Simulation summary

[DFT (r2SCAN)] Ba2BiTaO6 [R-3, rhombohedral], at 6 GPa: volume = 15 Å³/atom
[DFT-PBEsol] YCo3Ir2 [P6/mmm]: net moment = 0.8 μB/atom
[DFT (r2SCAN)] Ba2PI [R-3m, rhombohedral], (0001) face: surface energy = 0.3 J/m2
[r²SCAN+rVV10] Se [C2/m]: bulk modulus = 28 GPa; vs experiment: Se (P3121): bulk modulus = 9.097 GPa
[DFT (r2SCAN)] La2Au4Ga3Ge [P-4m2, tetragonal]: reflectance (450 nm) = 49 %, reflectance (550 nm) = 57 %, reflectance (633 nm) = 60 %, reflectance (650 nm) = 59 %
[r²SCAN+U] K4CaMn3F12 [Im-3m, cubic]: energy above hull = 12 meV/atom, density = 3.19 g/cm³
[r²SCAN with the coupling to phonons] Zr4Rh7Si6 [Im-3m, cubic]: Sommerfeld coefficient γ in r2SCAN, with any correction for spin-orbit coupling = 17.52 mJ/(mol K²)
[r²SCAN+rVV10] Y3ScSb2 [Immm, orthorhombic]: colour CIELAB (L*) = 65, colour CIELAB (a*) = 3, colour CIELAB (b*) = -6, colour CIELAB (C*) = 7
[DFT (r2SCAN)] Gd2HfO5 [Cmcm], (110) surface, ending in 3 O over Hf: computed gap at face = 4.00 eV
[PET-OMAD-S (machine-learned potential)] SrPdSb [P-6m2, hexagonal], +2% uniaxial strain along [1-100] (remark: without LO-TO splitting): top optical phonon = 190 cm-1
[MACE-MPA-0 (machine-learned potential)] PtSiGe [Pmn2_1, orthorhombic]: elastic Debye temperature = 285.9 K
[DFT (r2SCAN)] Rh5PtIn6 [Cmmm, orthorhombic]: nearest neighbours (Rh–In) = 2.76 Å, nearest neighbours (Pt–In) = 2.82 Å
[MS2] barium zinc fluoride (BaZnF4) [Cmc2_1, orthorhombic]: lattice constant a = 4.211 Å, lattice constant b = 14.500 Å, lattice constant c = 5.827 Å; vs experiment: a = 4.191, b = 14.528, c = 5.837 Å (100 K, diffraction, on the paper's own axes)
[r²SCAN + spin-orbit coupling] beta′-arsenic(III) telluride [P2_1/m, monoclinic] (remark: The undoped crystal's own electrons and holes change the coefficient by 10 μV/K or more up to 10¹⁹ per cm³ at 600 K and up to 10²⁰ at 900 K, and the second set's often at heavier doping and lower temperature too. Those values, of which some even have their sign reversed, hang on the gap, and on giving electrons and holes the same relaxation time. r2SCAN usually makes a gap too narrow. In the DFT code and without spin-orbit coupling, HSE06 gives these bands a gap of 0.62 eV): undoped Seebeck coefficient (third, 300 K) = 147 μV/K, undoped Seebeck coefficient (third, 600 K) = 111 μV/K, undoped Seebeck coefficient (third, 900 K) = 81 μV/K
[DFT (r2SCAN)] La5Pt2As [I4/mcm, tetragonal]: bulk modulus = 57 GPa
[DFT (r2SCAN)] LaCe2Cu2Al7 [R-3m]: volume = 20 Å³/atom
[r²SCAN shifted to the HSE06 gap] Ga2Al2GeO8 [C2/m, monoclinic]: refractive index at long wavelengths = 1.76, electronic permittivity = 3.09, refractive index at 589 nm = 1.78, birefringence at long wavelengths = 0.050, birefringence at 589 nm = 0.051, Abbe number = 60
[DFT (r2SCAN)] MgNi4Ga8 [I4/mmm, tetragonal]: quadrupole coupling size (Ni) = 9.88 MHz, highest NQR line (Ni) = 4.96 MHz
[hybrid DFT (HSE06)] LaTi0.5Y0.5O3 [Pnma], random alloy: computed band gap = 2.3 eV
[r²SCAN with HSE06 band edges] petedunnite (CaZnSi2O6) [C2/c, monoclinic], vacancy on the zinc sublattice (remark: further charges may be stable): unpaired electrons (charge +2) = 0.00, unpaired electrons (charge -1) = 1, unpaired electrons (charge -2) = 0.00
[DFT (r2SCAN)] Zr2VNi9 [P4/mmm, tetragonal]: magnetisation = 0.10 T, spin polarisation at Fermi level = 89 %
[DFT (r2SCAN)] CaNdAlTiO6 [Pc, monoclinic]: density = 5.40 g/cm³, energy above competing phases = 7 meV/atom
[r²SCAN with HSE06 band edges] clinosafflorite (cobalt diarsenide), sulfur-on-arsenic substitution, site 4e at 0.16 0.13 0.83, in the growth that favours it most: formation energy with Fermi level at valence band top (charge +1) = 0.00 eV, formation energy with Fermi level at valence band top (charge 0) = 0.27 eV
[DFT (r2SCAN)] ordered Ga0.125Al0.875N [Cm, monoclinic]: isochoric specific heat at 298 K = 0.656 J/(g K)
[HSEsol] Y5ZrSb6 [C2/m, monoclinic], (010) face, 6.4 Å film (remark: doubtful: it includes the strain energy of another functional's geometry): surface energy = 1.3 J/m2
[r²SCAN+rVV10] Sc3AsSe3 [I4132]: shear modulus = 43 GPa, Young's modulus = 106 GPa
[r²SCAN+rVV10] amorphous Si-Zn-O (cation ratio Si:Zn = 86:14) (remark: a learned potential made the glass): mean Born charge (O) = -1.63 e, mean Born charge (Si) = 3.22 e, mean Born charge (Zn) = 1.86 e
[r²SCAN+U] mozartite CaMnSiO4(OH) (remark: without LO-TO splitting): top optical phonon = 2547 cm-1
[r²SCAN+rVV10] RbLiUSe3 [P2_1/m, monoclinic]: sizes of spin moments (with spin-orbit coupling, U) = 1.86 μB, net spin moment (with spin-orbit coupling) = 1.90 μB per formula unit
[r²SCAN+rVV10] BaUCuAs3 [Cmcm, orthorhombic]: net moment = 0.0 μB/atom
[r²SCAN+rVV10] amorphous Zn43Sn37In20 oxide (remark: a learned potential made the glass): electronic dielectric constant = 4.35, static dielectric constant = 15.7
[hybrid DFT (HSE06)] Y6RuO12 [R-3]: computed band gap = 1.1 eV